At the PBE level, AgHgF8 (Imm2) shows a ΔH_f of -0.83 eV per atom.
According to r²SCAN, Na3O(NO2) (P-42_1m) has a ΔH_f of -1.11 eV per atom.
Experimentally, TiFe2 (hexagonal, P63/mmc) has a formation enthalpy of -87.4 kJ/mol (298 K). At the r²SCAN level, C15 TiFe2 shows a ΔH_f of -0.22 eV per atom.
At the r²SCAN+rVV10 level, InGaS3 (Cmc21) shows a ΔH_f of -0.80 eV per atom.
According to r²SCAN, NaPrPb6 (P6_3/mmc) has a ΔH_f of -0.32 eV per atom.
At the r²SCAN+D4 level, Ga4GeSiS4 (R3m) shows a ΔH_f of -0.59 eV per atom.
At the r²SCAN level, Ni3AlC (Pm-3m) shows a ΔH_f of -0.21 eV per atom.
According to r²SCAN, Li2Al4O7 (C2/m) has a ΔH_f of -3.02 eV per atom.
Experimentally, SnO2 (P42/mnm) has a formation enthalpy of -581 kJ/mol (tetragonal, 293 K). At the PBE level, tetragonal rutile SnO2 (initial symmetry Pnnm) shows a ΔH_f of -1.64 eV per atom.
At the r²SCAN+rVV10 level, RuPo2 (P31m) shows a ΔH_f of -0.04 eV per atom.
At the PET-OMat-S (machine-learned potential) level, LiZnPS4 (I-4) shows a ΔH_f of -0.68 eV per atom.
At the r²SCAN+rVV10 level, Cs3KAu4 (Im-3m) shows a ΔH_f of -0.28 eV per atom.
At the PBE level, Gd4Cu2S7 (C2/m) shows a ΔH_f of -1.62 eV per atom.
Measurements on PdGa (P213) find a formation enthalpy of -143 kJ/mol (by high-temperature direct synthesis calorimetry). At the r²SCAN level, PdGa (P213) shows a ΔH_f of -0.66 eV per atom.
Experimentally, CuCl (F-43m) has a formation enthalpy of -137.2 kJ/mol. At the PBE level, wurtzite CuCl (P6_3mc) shows a ΔH_f of -0.42 eV per atom.
At the r²SCAN level, TbTaOs2 (Fm-3m) shows a ΔH_f of -0.23 eV per atom.
According to r²SCAN+rVV10, Ca2ZnTe (Fm-3m) has a ΔH_f of -0.66 eV per atom.
According to r²SCAN, NaZrSbO (P4/nmm) has a ΔH_f of -1.57 eV per atom.
According to r²SCANh, Be7B26 (P1) has a ΔH_f of -0.01 eV per atom.
At the PBE level, SnGeO4 (C2) shows a ΔH_f of -1.45 eV per atom.
According to PBE, VSc (Pm-3m) (remark: not the ground state) has a ΔH_f of 0.33 eV per atom.
According to optB88-vdW, RuAl2 (Fddd) (remark: doubtful: it includes the strain energy of another functional's geometry) has a ΔH_f of -0.66 eV per atom.
Measurements on SnF2 (monoclinic, C2/c) find a formation enthalpy of -649 kJ/mol. According to r²SCAN, orthorhombic SnF2 has a ΔH_f of -2.40 eV per atom.
As measured, LaCoO3 (R-3c) has a formation enthalpy of -1232 kJ/mol (powder, 298.15 K, acid solution calorimetry). At the r²SCAN+U level, LaCoO3 (Imma) shows a ΔH_f of -2.55 eV per atom.
At the r²SCAN level, YOs2SiC (Cmcm) shows a ΔH_f of -0.59 eV per atom.
As measured, KClO4 (Pnma) has a formation enthalpy of -432.75 kJ/mol, or -0.74753 eV/atom (298 K). At the r²SCAN level, KClO4 (I41/a) shows a ΔH_f of -0.72 eV per atom.
According to rev-vdW-DF2, BeHfF6 (R-3) has a ΔH_f of -3.57 eV per atom.
At the r²SCAN level, CaBrCl (Pmn2_1) shows a ΔH_f of -2.52 eV per atom.
At the r²SCAN+rVV10 level, RbBi2IF6 (C2) shows a ΔH_f of -2.46 eV per atom.
In experiments on RhGa3 (P42/mnm), the formation enthalpy is -179.6 kJ/mol, or -0.4654 eV/atom (powder, high-temperature direct synthesis calorimetry). According to optB88-vdW, RhGa3 (Pm-3m) has a ΔH_f of -0.09 eV per atom.
In the lab, YRe2 (P63/mmc) shows a formation enthalpy of -32.45 kcal/mol, or -0.4691 eV/atom (298 K). According to PBE, MgZn2-type YRe2 has a ΔH_f of -0.21 eV per atom.
At the r²SCAN level, EuRhCuP2 (P4/nmm) shows a ΔH_f of -0.92 eV per atom.